{"formula": "GaFe2Si", "sg": "#123", "xc": "DFT (r2SCAN)", "site moments (Fe) [μB]": 0.15}
{"formula": "Zr2EuBaO6", "sg": "#123", "xc": "DFT (r2SCAN)", "site moments (Eu) [μB]": 6.87}
{"formula": "Am2O2S", "sg": "#164", "xc": "DFT (r2SCAN)", "site moments (Am) [μB]": 5.44, "site moments (O) [μB]": -0.07, "site moments (S) [μB]": -0.09}
{"formula": "EuIn2", "sg": "P63/mmc", "xc": "DFT (r2SCAN)", "site moments (Eu) [μB]": 6.90}
{"formula": "PdRhCo3", "sg": "#63", "xc": "DFT (r2SCAN)", "site moments (Rh) [μB]": 0.89, "site moments (Pd) [μB]": 0.30}
{"formula": "FrAgUSe3", "sg": "Cmcm", "xc": "r2SCAN+rVV10", "site moments (U) [μB]": 2.03}
{"formula": "CoMoTi4", "sg": "#65", "xc": "DFT (r2SCAN)", "site moments (Mo) [μB]": -0.07, "site moments (Co) [μB]": 1.26}
{"formula": "C12H12Cl4N2O2Pu", "sg": "#2", "xc": "r2SCAN+rVV10", "site moments (Pu) [μB]": 1.62, "site moments (O) [μB]": -0.10}
{"formula": "GaCoNaF6", "sg": "#163", "xc": "r2SCAN+U", "site moments (Co) [μB]": 2.65}
{"formula": "tetragonal Heusler CoRh2Sb", "xc": "DFT (r2SCAN)", "site moments (Rh) [μB]": 0.19, "site moments (Co) [μB]": 1.98, "measured": "ordered moment = 0.25 μB (tetragonal D022 Heusler, single crystal, for Rh, 10 K, single-crystal neutron diffraction), ordered moment = 1.95 μB (single crystal, for Co, 25 K, XMCD sum rules)"}
{"formula": "FeRu4Ir4", "sg": "I4/mmm", "xc": "DFT (r2SCAN)", "site moments (Fe) [μB]": 2.99, "site moments (Ru) [μB]": -0.12, "site moments (Ir) [μB]": -0.10}
{"formula": "Au3Pd2Gd", "sg": "#44", "xc": "DFT (r2SCAN)", "site moments (Gd) [μB]": 7.05, "site moments (Pd) [μB]": -0.03}